First-principles data

| crystal | space group | system | measured | functional | calculated Eg [eV] |
|---|---|---|---|---|---|
| Sr2PBr | R-3m | - | - | HSEsol | 2.16 |
| AlP | F-43m | fixed AlAs cell | unstrained AlP (zinc blende, F-43m): band gap 2.43 eV (298 K) | GW (G₀W₀@PBE) | 2.50 |
| Li2BrO4Cl | Cm | - | - | hybrid DFT (HSE06) | 4.02 |
| ZnKSb | P63/mmc | - | - | DFT (r2SCAN) | 1.02 |
| AuSiAs | Cc | - | - | hybrid DFT (HSE06) | 0.68 |
| YKS2 | R-3m | - | YKS2 (R-3m): band gap 4.01 eV (doped, band edge in photoluminescence excitation) | PBE0@PBE | 4.07 |
| Bi2YLi3 | P-3m1 | (10-10)-oriented surface, film thickness 4.0 Å | - | DFT-PBEsol | 0.00 |
| SrLa3 | Pm-3m | - | - | DFT-PBEsol | 0.00 |
| LaKS2 | R-3m | - | LaKS2 (R-3m): optical gap 3.82 eV (at room temperature, from the photoluminescence excitation spectrum, on a lightly Eu-doped single crystal) | PBEsol+D3(BJ) | 2.44 |
| Y2NiTe6 | Amm2 | - | - | DFT-PBEsol | 0.00 |
| In4P3As | P-4m2 | - | - | HSE06@PBE | 1.07 |
| MoO5Se | P21/m | - | - | hybrid DFT (HSE06) | 2.90 |
| Li8TeO3 | Pm-3m | - | - | HSE06@PBE | 2.84 |
| ZnTe | P6422 | (10-10)-oriented surface, film thickness 13.5 Å | bulk ZnTe (cubic, F-43m): band gap 2.26 eV (300 K) | PBE+D3(BJ) | 0.81 |
| Li6Ir3Sb | P-31m | - | - | DFT (r2SCAN) | 0.00 |
| GaP | - | - | band gap 2.26 eV (300 K) | PBE+D3(BJ) | 1.61 |